Simulation summary

| formula | symmetry | system | method | volume [Å³/atom] | observed |
|---|---|---|---|---|---|
| Rb2LiFe2S4 | C2/m | - | r²SCAN | 23.6 | - |
| K2Ba2Te2O9 | P-3m1 | - | r²SCAN | 15.1 | - |
| Li1 O2 Tl1 | I41/amd | - | SCAN | 11.8 | - |
| Co2 Fe2 Mn1 O8 Ti1 | C2/m | - | r2SCAN+U | 11.0 | - |
| zinc-blende beryllium selenide | F-43m | uniaxial [111] strain of +0.75% | PET-OMAD-S+D3(BJ) (machine-learned potential) | 16.4 | - |
| Cu2ZrSeS2 | Pmma | - | r²SCAN | 19.0 | - |
| Ba2BeAs2 | Cmce | - | r²SCAN | 32.8 | - |
| B4 magnesium monosulfide | - | - | PET-OMAD-S (machine-learned potential) | 22.5 | MgS (Fm-3m): volume = 17.61 Å³/atom (diffraction) |
| Bi1 Rb2 S4 Y1 | R-3m | - | r2SCAN+rVV10 | 27.6 | - |
| I1 Ir1 La2 Pt1 | P-6m2 | - | r2SCAN+rVV10 | 28.7 | - |
| caesium tetrafluoroaluminate | I41/amd | - | PBE | 24.0 | CsAlF4 (P-62m): volume = 16.12 Å³/atom (diffraction) |
| Co1 Sc1 Si2 | Cmcm | - | r²SCAN | 14.8 | - |